Simulation summary

1. V2MnBaK2O8 (P-3m1), biaxially strained by -2% in the (11-20) plane: PBEsol+U largest local spin magnetic moment μ_spin 4.547 μ_B
2. pyrite PtN2, gallium substitutional on nitrogen (GaN), 1/16 substitution: DFT-r2SCAN substitution energy E_sub 3.51 eV
3. NpPu2F8 (C2/m): DFT-r2SCAN μ0M 1.15 T, spin polarisation at the Fermi level 100 %
4. spinel Sn3N4 (Fd-3m): BEEF-vdW compression modulus 152 GPa [expt.: bulk modulus = 158 GPa (powder, high-pressure X-ray diffraction in argon)]
5. spinel CdGa2O4 (Fd-3m), (100) surface: DFT-r2SCAN surface ionization potential (IP) 6.04 eV
6. AlNiPtMg (F-43m), neutral missing platinum atom (VPt), vs. pure elements, 32 atoms/cell: MACE-MPA-0 (machine-learned potential) E_form 2.01 eV
7. NbTa2B4 (Immm): DFT-r2SCAN unscreened Drude plasma frequency ħω_p 6.02 eV, lowest principal unscreened plasma frequency 5.60 eV, lowest-energy plasmon 23.45 eV, Q_LSP (−ε′/ε″) at 633 nm 0.09, solar absorptance at zero transmittance 39 %, daylight transmission at 10 nm thickness 25 %
8. Bi4Au2Pt (Cmmm): r2SCAN+rVV10 imaginary dielectric function ε2 (interband only) at 0.5 eV 65, imaginary dielectric function ε2 (interband only) at 0.75 eV 42, imaginary dielectric function ε2 (interband only) at 1 eV 32, imaginary dielectric function ε2 (interband only) at 1.25 eV 29, imaginary dielectric function ε2 (interband only) at 1.5 eV 26, imaginary dielectric function ε2 (interband only) at 2 eV 17